Calculated properties

crystal & space group & system & functional & remark & result & experiment \\
\hline
Nb$_{2}$O$_{3}$ & C2/c & (110) face, 8.8 Å film & HISS+SOC & - & electronic DOS in a window of about ±0.2 eV centered on the Fermi energy 0.206 states/eV per atom & - \\
Y$_{3}$MnAl$_{3}$Ge$_{2}$ & P$\bar{6}$2m & (10$\bar{1}$0) face, 6.0 Å film & MS0 & not the ground state; doubtful: it includes the strain energy of another functional's geometry & γ$_{surf}$ 1.29 J m⁻² & - \\
AgInSn$_{3}$ & C2/m & - & r2SCAN & - & density of states at the Fermi level 0.42 per eV per atom & - \\
FeS$_{2}$O$_{6}$ & P$\bar{1}$ & - & r2SCAN+U & - & occupation n_3d per Fe atom 6.1; VBM-referenced center of mass of the occupied Fe 3d partial DOS -3.23 eV; occupation n_3p per S atom 1.6; VBM-referenced center of mass of the occupied S 3p partial DOS -6.98 eV; occupation n_2p per O atom 4.8; VBM-referenced center of mass of the occupied O 2p partial DOS -4.67 eV & - \\
Tl$_{3}$In$_{3}$CrBr$_{8}$ & C2/m & - & r2SCAN+U+rVV10 & - & formation energy relative to the convex hull 80 meV/atom; mass density 4.99 g/cm³; DFT+SOC formation energy -0.758 eV/atom & - \\
Th(C$_{2}$O$_{4}$)$_{2}$·4H$_{2}$O & C2/c & - & r2SCAN+rVV10 & - & electron band mass 3.10 m_0 & - \\
cotunnite-type SrH$_{2}$ & - & - & r2SCAN & - & cell volume per atom 14.8 A^3/atom & volume = 14.93 Å³/atom (293 K, diffraction) \\
Ca$_{2}$Ir$_{2}$P & C2/c & - & r2SCAN & - & real permittivity ε′ at 633 nm 3.3; absorptive part ε$_{2}$ of the complex permittivity for 633 nm light 13 & - \\